Calculated properties

Within r2SCAN+U, V7Ti2O11 in P1 is found to have a calculated lowest direct bandgap of 0.70 eV.
Within r2SCAN, Pd3CaP in Aea2 is found to have an enthalpy of formation of -0.9 eV per atom.
Within r2SCAN+rVV10, Cr3SbSe6 in R-3 (remark: the magnetic order is undecided) is found to have a largest site-resolved magnetic moment of 2.93 μB, a saturation magnetization of 0.00 T and an energy gain of the FM state over the most stable alternative spin configuration of -0.5 meV per magnetic atom.
Within r2SCAN, antifluorite Na2O (under 2.5 GPa) is found to have an average volume per atom of 13 Å3/atom. Experimentally, Na2O (Fm-3m) at ambient pressure has a volume of 14.25 Å³/atom (diffraction).
Within PBEsol, Nb2ZrCN2 in P3m1 is found to have a min. optical phonon freq. at Γ (imag. as negative) of 132.0 cm^-1.
NbMo2 in P-3m1 was studied in PBEsol, where its min. optical phonon freq. at Γ (imag. as negative) equals 204.1 cm^-1, its phonon-limited basal-plane resistivity at 300 K equals 4.275 micro-ohm cm, its c-axis resistivity due to electron-phonon scattering at 300 K equals 4.170 micro-ohm cm, its electron-phonon coupling constant λ equals 0.275 and its mean free path of electrons at 300 K equals 17.32 nm.
BiRh2La2 in P63/mmc was studied in r2SCAN, where its largest site-resolved magnetic moment equals 0.30 μB, its saturation magnetization equals 0.07 T, its magnitude of the spin polarisation of the Fermi-level density of states equals 61 % and its energy gain of the FM state over the most stable alternative spin configuration equals 3.7 meV per magnetic atom.
NbOCl3 in P-421m (no spin) was studied in r2SCAN+rVV10, where its enthalpy of formation equals -2.0 eV per atom. As measured, NbOCl3 (P42/mnm) has a formation enthalpy of -212.7 kcal/mol.